Calculated properties

Ga$_{3}$Pd$_{2}$La (No. 191) by DFT-r2SCAN → volume 18 Å³/atom; vs measured: volume 18.29 Å³/atom (diffraction)
Dy3CuGeSe7 (P63) by DFT-r2SCAN → volume 23 Å³/atom; vs measured: volume 22.87 Å³/atom (153 K, diffraction)
MnAlSi (I4/mmm) by DFT-r2SCAN → volume 13 Å³/atom
In$_{4}$PAsSb$_{2}$ (No. 39), at 1.5 GPa by MACE-MPA-0 (machine-learned potential) → volume 31 Å³/atom
AgSc$_{3}$N (No. 74) by DFT-r2SCAN → volume 17 Å³/atom
Zn$_{2}$IrSb (No. 164) by r2SCAN+rVV10 → volume 18 Å³/atom
Pb$_{3}$GeS$_{3}$Se (No. 47) by DFT-HSE06 → volume 26 Å³/atom
SnPbMg$_{2}$Rb$_{4}$ (No. 38) by DFT-r2SCAN → volume 44 Å³/atom
Co$_{3}$P$_{2}$O$_{8}$ (No. 2) by DFT-HSE06 (remark: doubtful: the cell isn't fully relaxed) → volume 11 Å³/atom; vs measured: Co3P2O8 (P21/c): volume 12.29 Å³/atom (diffraction)
MgO (No. 156) by r2SCAN+D3(BJ) → volume 12 Å³/atom; vs measured: MgO (Fm-3m): volume 9.35 Å³/atom (300 K, diffraction)
Cd2SeS (P3m1), 1 + 1 superlattice by DFT-HSE06 → volume 27 Å³/atom
SrCa2MgAu4 (R-3m) by DFT-r2SCAN → volume 24 Å³/atom
epsilon-InAu$_{3}$ by MACE-MPA-0 (machine-learned potential) → volume 19 Å³/atom; vs measured: volume 17.98 Å³/atom (diffraction)
RaPuCl6 (R-3) by r2SCAN+U → volume 34 Å³/atom
Zn$_{7}$Pt$_{4}$La$_{3}$ (No. 71) by DFT-r2SCAN → volume 19 Å³/atom
Al5PSb4 (R3m), +1% biaxial strain in the (0001) plane by DFT-PBEsol → volume 28 Å³/atom